DFT results

MACE-MPA-0 (machine-learned potential) predicts that rhombohedral Sn$_3$NbS$_7$Se (#160) (remark: without LO-TO splitting) has an ω$_{max}$(Γ) of 315 1/cm.
r2SCAN meta-GGA predicts that Na2Zn2Al (Immm) has a magnetic moment per atom of 0.00 μB/atom.
r²SCAN shifted to the HSE06 gap gives orthorhombic UCs$_2$As$_2$O$_9$ (#59) a refractive index for 589 nm light polarised parallel to the a-axis of 1.68, an index of refraction for b-polarized light (589 nm) of 1.66 and a refractive index along the c axis at 589 nm of 1.73.
r2SCAN meta-GGA predicts that Ti6Sn2N (P-3m1) has a Ti-3d N(E$_F$) per eV per Ti atom of 0.90, a Sn-5s N(E$_F$) per eV per Sn atom of 0.005, a Sn-5p N(E$_F$) per eV per Sn atom of 0.091 and a N-2p N(E$_F$) per eV per N atom of 0.043.
r²SCAN+rVV10 with HSE06 band edges predicts that a Ti vacancy (VTi) in monoclinic Cu$_3$InTiTe$_4$ (copper indium titanium telluride) (#11) (growth conditions giving the lowest defect formation energy) (remark: further charges may be stable; By its imaginary polar vibration the perfect crystal would distort at 0 K, and these numbers are for the undistorted form) has a defect formation energy of the -4 charge state for E$_F$ at the valence band edge of 3.69 eV.
r2SCAN meta-GGA predicts that tetragonal intermetallic Li$_4$Y$_5$Tl$_4$ (#87) has a Bader partial charge averaged over Li sites of 0.84 e, a Bader partial charge averaged over Y sites of 1.41 e and a Bader partial charge averaged over Tl sites of -2.60 e.
r²SCAN+U predicts that monoclinic V$_2$Zn$_2$Cu$_3$CsO$_{10}$Cl (#5) has a principal component of the electric field gradient at the cesium site of 0.86 ×10²¹ V/m², an EFG asymmetry (Cs) of 0.57, an absolute value of eQV_zz/h at the cesium nucleus of 0.072 MHz, a highest pure quadrupole resonance frequency of cesium of 0.015 MHz, a principal component of the electric field gradient at the zinc site of -6.55 ×10²¹ V/m² and an EFG asymmetry (Zn) of 0.05.
r²SCAN + spin-orbit coupling predicts that triclinic Ba$_2$C$_4$O$_4$N$_4$ (#2) has a SOC-induced valence-band spin splitting of 0.00 meV, a valence-band spin-splitting coefficient α of 0.00 eV Å, a spin splitting of the conduction band of 0.00 meV and a conduction-band spin-splitting coefficient α of 0.00 eV Å.
HSE06 hybrid DFT predicts that tetragonal InSnSb (indium tin antimonide) (#107) (remark: doubtful: it includes the strain energy of another functional's geometry) has a formation enthalpy of 0.12 eV atom⁻¹.
r2SCAN meta-GGA predicts that cubic CaCu$_7$O$_{12}$ (calcium copper oxide) (#204) has a DOS within ~0.4 eV of E$_F$ of 0.413 states/eV per atom.
r2SCAN meta-GGA gives tetragonal V$_6$CN$_2$ (#136) a principal component of the electric field gradient at the carbon site of 0.44 ×10²¹ V/m², an EFG asymmetry (C) of 0.43, a principal component of the electric field gradient at the nitrogen site of 0.46 ×10²¹ V/m², an EFG asymmetry (N) of 0.02, an absolute value of eQV_zz/h at the nitrogen nucleus of 0.225 MHz and a highest pure quadrupole resonance frequency of nitrogen of 0.170 MHz.
r2SCAN meta-GGA predicts that CuCrHfSe4 (Imma) has a principal component of the electric field gradient at the copper site of -1.91 ×10²¹ V/m², an EFG asymmetry (Cu) of 0.85, an absolute value of eQV_zz/h at the copper nucleus of 10.2 MHz, a highest pure quadrupole resonance frequency of copper of 5.66 MHz, a principal component of the electric field gradient at the chromium site of -1.04 ×10²¹ V/m² and an EFG asymmetry (Cr) of 0.76.
r2SCAN meta-GGA gives tetragonal CaBi$_2$O$_6$ (calcium bismuth oxide) (#136) a volume per atom of 14.1 Å³/atom.
r²SCAN+U gives o-MnLiO$_2$ a stiffness coefficient c$_{11}$ of 394 GPa, a stiffness coefficient c$_{12}$ of 71.1 GPa, a stiffness coefficient c$_{13}$ of 43.8 GPa, a stiffness coefficient c$_{22}$ of 139 GPa, a stiffness coefficient c$_{23}$ of 61.9 GPa and a stiffness coefficient c$_{33}$ of 234 GPa.
r²SCAN+rVV10 predicts that monoclinic Cs$_2$Sc$_2$NpS$_6$ (cesium scandium neptunium sulfide) (#12) has a convex hull distance ΔE$_{hull}$ of 0.0 meV atom⁻¹, a cohesive energy of 5.03 eV atom⁻¹, a mass per unit volume of 4.15 g/cm³ and a formation energy per atom including spin-orbit coupling of -1.999 eV atom⁻¹.
r2SCAN meta-GGA gives hexagonal Ba$_4$SrAl$_5$Ge (barium strontium aluminum germanide) (#187) (remark: metallic, and in good metals electrons carry most of the heat) a K/G of 1.56, a longitudinal sound velocity v$_L$ of 3.88 km s⁻¹, a transverse acoustic velocity of 2.28 km s⁻¹, an average sound velocity of 2.53 km s⁻¹, a Θ$_D$ of 240 K and a κ$_L$,min of 0.48 W m-1 K-1.
HSE06 hybrid DFT predicts that the (001) facet of orthorhombic TaVB$_3$ (tantalum vanadium boride) (#63) (6.1 Å thick layer) has an electron work function of 4.67 eV.
r2SCAN meta-GGA gives orthorhombic intermetallic Pd$_7$Ag$_5$ (#25) a number of electrons in occupied 4d states per Pd atom of 9.4, an occupied Pd 4d band center relative to the Fermi level of -2.13 eV, a number of electrons in occupied 4d states per Ag atom of 9.9 and an occupied Ag 4d band center relative to the Fermi level of -4.33 eV.
HSE06 hybrid DFT predicts that α-VO$_5$S (#85) has a high-frequency dielectric constant of 3.25, a refractive index of 1.80, an optical anisotropy Δn of 0.049, a normal-incidence reflectance below the band gap of 0.082 and an electronic polarizability of 7.86 Å³ per formula unit. In the lab, VO5S (phase not stated) shows a refractive index of 1.778 (at 589 nm, middle principal value).
r2SCAN meta-GGA gives Gd2Co7 (P63/mmc) a volume per atom of 14.5 Å³/atom. In experiments on Gd2Co7 (R-3m), the volume is 14.70 Å³/atom (diffraction).
r2SCAN meta-GGA predicts that VMnRh4Ga2 (P4/mmm) has a formation enthalpy of -0.66 eV atom⁻¹.
r2SCAN meta-GGA predicts that trigonal TiCrAlC (titanium chromium aluminum carbide) (#164) has an intraband plasma frequency of 2.60 eV, an rms electron group velocity at E$_F$ of 2.85 ×10⁵ m/s, a figure of merit ρ$_{0λ}$ of 22.4 ×10⁻¹⁶ Ω m², a lowest plasma frequency ω$_p$ of 1.23 eV, a ħω_p (max) of 3.06 eV and an electrical resistivity times electron mean free path (ρ·λ) for transport along the best axis of 16.4 ×10⁻¹⁶ Ω m².
HSE06 hybrid DFT gives triclinic GaVO$_4$ (gallium vanadium oxide) (#1) a calculated energy band gap of 3.80 eV.
r2SCAN meta-GGA gives orthorhombic intermetallic Mn$_2$Fe (#63) a formation enthalpy of 0.10 eV atom⁻¹.